Calculated properties

NaBrF6 (C2/m, #12) was studied in HSE06, where its calculated energy band gap of an isolated layer equals 5.27 eV. Within r2SCAN, Ti5MoZn2 (I4/mmm, #139) is found to have an avg. Bader charge (Ti) of 0.87 e, an avg. Bader charge (Mo) of -2.02 e and an avg. Bader charge (Zn) of -1.16 e. LiRuSn4 (I4/mcm, #140) was studied in r2SCAN, where its Drude plasma energy ħΩ_p equals 3.64 eV, its rms electron group velocity at E_F equals 5.38 ×10⁵ m/s, its ρ_0 × λ equals 21.1 ×10⁻¹⁶ Ω m², its minimum plasma frequency equals 2.95 eV, its ω_p,max equals 4.72 eV and its ρλ product along the best axis equals 13.6 ×10⁻¹⁶ Ω m². rutile TaO2 (P42/mnm, #136) was studied in LAK, where its density of states N(E) averaged over approximately E_F ± 0.2 eV equals 0.355 states/eV per atom. Within HSE06, Ti2W3C2N3 (P3m1, #156) is found to have a mean atomic volume of 10.0 A^3/atom. A random alloy of Sn0.619W0.381S2 (P-3m1) was studied in r²SCAN+rVV10, where its heat of mixing equals 29.3 meV/atom, its interaction parameter of mixing Ω_mix equals 0.373 eV per shared site, its net spin magnetic moment per atom equals 0.03 μ_B/atom, its theoretical density equals 5.25 g cm⁻³ and its relative volume deviation from Vegard's law equals 3.6 %. Within r2SCAN, La2Pd2GeAs (P-6m2) is found to have a position of the reflectivity dip of 520 nm and a reflectance at the local minimum of the reflection spectrum of 33 %. Within r2SCAN, Ge at the Ga position (Ge_Ga) in Mg9InGa2 (P4/mmm, #123) (12.5% Ge) is found to have a density of states N(E) averaged over approximately E_F ± 0.4 eV of 0.372 states/eV per atom. A nanosheet of SnAs (R3m, #160) (1 layer) was studied in r²SCAN+D3(BJ), where its energy of cleavage equals 0.32 J m⁻². amorphous Al2O3-SiO2-Y2O3-TiO2 (33.3 mol% SiO2, 10.3 mol% Y2O3 and 7.9 mol% TiO2, balance Al2O3) was studied in a learned potential, where its mass per unit volume equals 3.142 g cm⁻³, its number density (ρ_N) equals 79.785 atoms/nm³ and its mean coordination of the cations equals 4.654. Within r²SCAN+U, CuBe4AlO6 (R-3m, #166) is found to have a magnetic moment of 0.00 μ_B/atom. Within MS1, TiFe4Pd (F-43m, #216) (on the lattice of ZrFe4Pd) (remark: doubtful) is found to have a density of states N(E) averaged over approximately E_F ± 0.2 eV of 0.655 states/eV per atom, an electron spin polarization in an energy window around E_F of -53.93 % and a maximum spin magnetic moment on a single atom of 2.612 Bohr magnetons. tetragonal PbTiO3 (P4mm) (+2% biaxial strain in the (110) plane) was studied in PET-MAD-S 1.6+D3(BJ) (machine-learned potential) (remark: doubtful: it relaxed to a cell whose proportions differ from the given one's by over 8%), where its mean atomic volume equals 13.0 A^3/atom. Experimentally, unstrained PbTiO3 (P4mm) has a volume of 12.67 Å³/atom (158 K, diffraction). Nb3MnSi2Sn2 (P-6m2, #187) was studied in PBEsol, where its E_f equals -0.20 eV atom⁻¹. Within TM, Cu2CdSiSe2Te2 (Fmm2) is found to have a calculated band gap of 0.42 eV. BaIn2 (Imma) was studied in r2SCAN, where its Im ε_inter at ħω = 3 eV equals 14 and its Im ε_inter at ħω = 5 eV equals 3.8. RbMn(CN)3 (P21/c) was studied in r2SCAN, where its electron effective mass along a direction 13° from the reciprocal axis c* equals 1.9 m0, its electron m* (∥ b) equals 2.3 m0 and its electron mass 13° off the a-axis equals 2.9 m0. SrLaCuTeS2 (Cmcm, #63) was studied in r²SCAN+rVV10 and r²SCAN, where its Fröhlich α (electrons) equals 1.97, its electron polaron binding energy equals 54 meV, its electron polaron effective mass equals 1.3 m0, its Frohlich coupling strength for holes equals 2.08, its binding energy E_pol of a hole polaron equals 57 meV and its effective mass of the hole polaron equals 1.3 m0. ScAgIn (P-6m2, #187) was studied in r2SCAN, where its spectral width of the hyperbolic regime equals 0.00 eV and its mean interband ε″ (800–2500 nm) equals 18. V4Ta5 (I4/mmm, #139) was studied in PET-OMat-S (machine-learned potential), where its arithmetic mean of the Voigt and Reuss shear moduli equals 29.85 GPa, its isotropic Young's modulus in the Voigt–Reuss–Hill (VRH) scheme equals 84.77 GPa, its elastic modulus C11 equals 228.3 GPa, its elastic modulus C12 equals 152.5 GPa, its elastic modulus C13 equals 150.6 GPa and its elastic modulus C33 equals 225.7 GPa. SnGeSi4 (P3m1) was studied in PBEsol, where its E_f equals 0.10 eV atom⁻¹. Within r2SCAN, Sc5Ag4Ga (P4/mmm) is found to have a ⟨V_Bader⟩(Sc) of 12.1 Å^3, a ⟨V_Bader⟩(Ag) of 27.5 Å^3 and a ⟨V_Bader⟩(Ga) of 26.2 Å^3. Within r²SCAN with HSE06 band edges, a vacant As site (Va_As) in CdAl4As4Se (R3m, #160) (site 3a at 0 0 0.05) (remark: further charges may be stable) is found to have a ZPL position for hole capture by a center of charge 0 of 1.15 eV, a Franck–Condon shift for hole capture at charge 0 of 0.68 eV, a mean energy of the phonons coupled to hole capture by a centre of charge 0 of 20 meV, a classical activation barrier to radiationless hole capture at a centre of charge 0 of 0.08 eV, a peak emission energy E_em for hole capture at charge 0 (if radiative) of 0.47 eV and a PL FWHM (300 K, hole capture, initial charge 0) of 0.45 eV. In4Sn3Bi2 (C2/m) was studied in r²SCAN+rVV10, where its unscreened free-electron (Drude) plasma energy equals 5.68 eV, its lowest unscreened intraband plasma energy over electric-field directions equals 5.11 eV, its lowest plasmon energy equals 12.48 eV, its plasmonic quality factor −ε_1/ε_2 at 633 nm equals 1.2, its solar absorptance of an opaque sample equals 19 % and its visible light transmittance of a 10 nm film equals 14 %. Within r2SCAN, BaMgSn (Pnma) is found to have an average phonon frequency of 118 cm⁻¹, a θ_D (from mean phonon frequency) of 226 K, a largest phonon DOS gap of 46 cm⁻¹, a zero-point vibrational energy of 21.9 meV/atom and an isochoric specific heat capacity (298 K) of 0.258 J/(g K). Within r2SCAN, Cr2FeC (Pnma, #62) is found to have a d(log moment)/d(log volume) of 2.27 and a hydrostatic bulk modulus of 146 GPa. Fr2KBr3 (P-3m1, #164) was studied in PET-MAD-S 1.6 (machine-learned potential), where its mean atomic volume equals 45.8 A^3/atom. Within r2SCAN, ScZrRuRh (P4mm, #99) is found to have an avg. Bader charge (Sc) of 1.56 e, an avg. Bader charge (Zr) of 1.59 e, an avg. Bader charge (Ru) of -1.60 e and an avg. Bader charge (Rh) of -1.54 e. Within HSE06, a vacant O site (Va_O) in amorphous La0.1818Hf0.1818O0.6364 (remark: this method missed its lab check; a learned potential made the glass) is found to have a σ[ε_vert(+2→+1) − E_VBM] over sites of 0.12 eV, a σ[ε_vert(+1→+2) − E_VBM] over sites of 0.31 eV, a σ[ε_vert(+1→0) − E_VBM] over sites of 0.26 eV, a σ[ε_vert(0→+1) − E_VBM] over sites of 0.35 eV, a σ[ε_vert(-1→0) − E_VBM] over sites of 0.28 eV and a σ[ε_vert(-2→-1) − E_VBM] over sites of 0.28 eV. Within r²SCAN+rVV10, Sn2NbSiS6 (P1, #1) is found to have a highest magnetic moment on any atom of 0.28 Bohr magnetons, a net magnetization of 0.00 T, a magnitude of the spin polarisation of the Fermi-level density of states of 0.00 % and a lowest energy among non-FM spin configurations, referenced to FM of -9 meV per magnetic atom. CsNaCdSe2 (I-4m2, #119) was studied in HSE06, where its calculated lowest direct bandgap equals 2.24 eV and its calculated band-gap energy (incl. SOC) equals 2.17 eV. Within r2SCAN, Sc2Fe3Ir (R-3m, #166) is found to have a net magnetization of 0.84 T and a spin polarization at E_F of -29 %.